{"compound": "Sc4HfTiIn6", "space_group": "I4/mmm, #139", "method": "PBEsol+DMFT", "Sommerfeld coefficient γ [mJ/(mol K²)]": 34.51}
{"compound": "TiAg2Al", "space_group": "P4/mmm", "system": "(110) surface, 6.3 Å film", "method": "PBEsol+DMFT", "Sommerfeld coefficient γ [mJ/(mol K²)]": 25.288}
{"compound": "CoNi5Cu4", "space_group": "P4/mmm, #123", "method": "PBEsol+DMFT", "Sommerfeld coefficient γ [mJ/(mol K²)]": 89.19}
{"compound": "YRh3Al2", "space_group": "P6/mmm, #191", "method": "PBEsol+DMFT", "Sommerfeld coefficient γ [mJ/(mol K²)]": 7.464}
{"compound": "ThCr2Si2-type BaPd2As2", "system": "under an applied pressure of 1.5 GPa", "method": "PBEsol+DMFT", "Sommerfeld coefficient γ [mJ/(mol K²)]": 4.830, "lab value": "BaPd2As2 (I4/mmm): Sommerfeld coefficient = 6.1 mJ/(mol K²) (by heat capacity, on single crystals)"}
{"compound": "PdCo2PtGe2", "space_group": "Amm2, #38", "system": "under an applied pressure of 1.5 GPa", "method": "PBEsol+DMFT", "Sommerfeld coefficient γ [mJ/(mol K²)]": 31.032}
{"compound": "Mn4BC", "space_group": "I422, #97", "method": "PBEsol+DMFT", "Sommerfeld coefficient γ [mJ/(mol K²)]": 25.248}
{"compound": "Mo5W4Al", "space_group": "P4/mmm, #123", "system": "in the unit cell of Ta5W4Al", "method": "PBEsol+DMFT", "Sommerfeld coefficient γ [mJ/(mol K²)]": 19.22}
{"compound": "RhZnSb", "space_group": "F-43m, #216", "method": "PBEsol+DMFT", "Sommerfeld coefficient γ [mJ/(mol K²)]": 3.783}
{"compound": "NbPd2", "space_group": "Immm", "method": "PBEsol+DMFT", "Sommerfeld coefficient γ [mJ/(mol K²)]": 4.491}
{"compound": "BaRh3Sn2", "space_group": "P6/mmm, #191", "method": "PBEsol+DMFT", "Sommerfeld coefficient γ [mJ/(mol K²)]": 7.050}
{"compound": "Hf2Ti2As", "space_group": "P-3m1", "method": "PBEsol+DMFT", "Sommerfeld coefficient γ [mJ/(mol K²)]": 10.105}